Computed values

We ran r2SCAN on half-Heusler MgCuSb in F-43m and found that its absorptive part of the interband relative permittivity at 0.5 eV is 3.7, its absorptive part of the interband relative permittivity at 0.75 eV is 0.84, its absorptive part of the interband relative permittivity at 1 eV is 0.40, its absorptive part of the interband relative permittivity at 1.25 eV is 1.7, its absorptive part of the interband relative permittivity at 1.5 eV is 2.9 and its absorptive part of the interband relative permittivity at 2 eV is 8.9.

When triclinic C9H4OF4 in P1 is calculated with r²SCAN+rVV10 shifted to the HSE06 gap, the index of refraction at 33° to the a-axis for a wavelength of 589 nm is 1.47, the n(589 nm) at 28° from the b axis is 1.78 and the n (λ = 589 nm, E at 34° to c) is 2.15.

We ran r²SCAN+rVV10 on C10H8N2O4 in P21 and found that its mean atomic volume is 9 Å^3/atom. When C10H8N2O4 (P21) is measured, the volume is 9.71 Å³/atom (120 K, diffraction).

We ran r2SCAN on orthorhombic CaRu2PN in Cmcm and found that its CIELAB lightness L* is 77, its redness (a*) is 0.00, its b* is -1 and its C* (CIELAB color) is 1.

We ran r2SCAN on cubic platinum(IV) sulfide in Fd-3m and found that its mean atomic volume is 21 Å^3/atom. Experiment gives PtS2 (P-3m1) a volume of 18.26 Å³/atom (diffraction).

When tetragonal WCrRh6 in P4/mmm is calculated with r2SCAN, the NN Rh–Rh separation is 2.68 Å, the d_NN(W–Rh) is 2.69 Å and the d_NN(Cr–Rh) is 2.70 Å.

We ran r²SCAN+rVV10 on triclinic C10H10CuN6O6 in P-1 and found that its c_V(298 K) is 0.929 kJ/(kg K).

We ran r2SCAN on rhombohedral Ca4PtAu2 in R-3m and found that its per-atom electron population of the occupied Pt(5d) states is 9.5, its E_F-referenced center of mass of the occupied Pt 5d partial DOS is -2.86 eV, its per-atom electron population of the occupied Au(5d) states is 9.9 and its E_F-referenced center of mass of the occupied Au 5d partial DOS is -4.97 eV.

We ran r²SCAN with HSE06 band edges on La_Sr in hexagonal Sr4Nb2O9 in P6_3/m (site 2b at 0 0 0) (remark: further charges may be stable) and found that its emission linewidth at 300 K for hole capture by the 0 charge state is 0.67 eV.

When monoclinic Mg2NbPd3Sb3 in Cc is calculated with r²SCAN shifted to the HSE06 gap, the long-wavelength index of refraction is 4.63, the high-frequency dielectric constant is 21.4, the optical constant n at 589 nm is 4.43, the long-wavelength birefringence is 0.031, the refractive-index anisotropy at 589 nm is 0.067 and the direct-transition absorption onset at α = 1 × 10⁴ cm⁻¹ is 0.99 eV.

When tetragonal Ba2Mg4Ge3Si in P-4m2 is calculated with r2SCAN, the mean Bader atomic volume of barium is 28.0 Å^3, the mean Bader atomic volume of magnesium is 7.5 Å^3, the mean Bader atomic volume of germanium is 41.8 Å^3 and the mean Bader atomic volume of silicon is 34.7 Å^3.

When tetragonal BaIr2BP in I4mm is calculated with r²SCAN+D3(BJ)-ATM, the mean atomic volume is 19 Å^3/atom.

When triclinic KNpH2Br8 in P-1 is calculated with r²SCAN+rVV10, the N_V (300 K) is 8.3e+20 per cm³, the E(VB) − E(VB−1) in the spin channel of the valence-band maximum is 0.24 eV and the energy distance to the opposite-spin VBM is 0.00 eV.

When chalcopyrite silver gallium diselenide (at 300 K) is calculated with r2SCAN, the percentage ratio of third-order to harmonic forces under classical thermal sampling is 23, the 100 × τ_4ph⁻¹/τ_total⁻¹ for heat-carrying modes is 35 and the coherence contribution to lattice thermal conductivity in percent is 15.

When a (010) slab of monoclinic TiCoSi in P2_1/m (7.3 Å film) is calculated with LDA (remark: doubtful: it includes the strain energy of another functional's geometry), the γ_surf is 2.9 J/m².

When a film of monoclinic GeS2(001) on tetragonal SnO2(110) is calculated with r²SCAN+rVV10 with HSE06 band edges, the valence-band edge of GeS2 above that of SnO2 is 1.57 eV and the conduction-band edge of GeS2 above that of SnO2 is 2.17 eV.

When cubic KBaV2O6 in Fm-3m is calculated with GAM, the density of electronic states g(E) within roughly 0.2 eV on either side of the Fermi level is 0.260 states/eV per atom.

When rhombohedral YCo2Ni in R-3m is calculated with r2SCAN (remark: metallic, and in good metals electrons carry most of the heat), the K/μ is 2.61, the speed of longitudinal sound waves is 5.07 km/s, the transverse speed of sound is 2.55 km/s, the average speed of sound is 2.86 km/s, the T_D is 350 K and the minimum lattice thermal conductivity κ_min is 0.96 W/m·K.

We ran r²SCAN+rVV10 on hexagonal Pt4Sn5 in P6_3/mmc and found that its E_form is -0.5 eV per atom.

When orthorhombic Ca2Ag5Ga5 in Pmmm is calculated with r2SCAN, the abs. cross section per particle volume (small sphere in water, 400–700 nm) is 19 μm²/μm³ and the abs. cross section per particle volume (small sphere in water, 700–1350 nm) is 4.5 μm²/μm³.

When yttrium zirconate pyrochlore is calculated with r2SCAN, the frequency of the most intense IR-active phonon is 331 cm-1, the highest infrared intensity among the vibrational modes is 5418 km/mol, the total infrared intensity is 13266 km/mol and the maximum polar LO phonon wavenumber is 694 cm-1.

When a (0001) slab of hexagonal La3Co3Sb in P6_3/m (6.4 Å film) is calculated with HSE06 (remark: doubtful: it includes the strain energy of another functional's geometry), the γ_surf is 1.4 J/m².

We ran r²SCAN+U on MnTiSiO5 in C2/c and found that its largest atomic magnetic moment is 4.18 μB, its saturation magnetisation μ_0M_s is 0.00 T and its E(lowest non-FM order) − E(FM) is -1 meV per magnetic atom.

When tetragonal ZrRhPtIn in I-4m2 is calculated with r2SCAN, the K_0 is 182 GPa.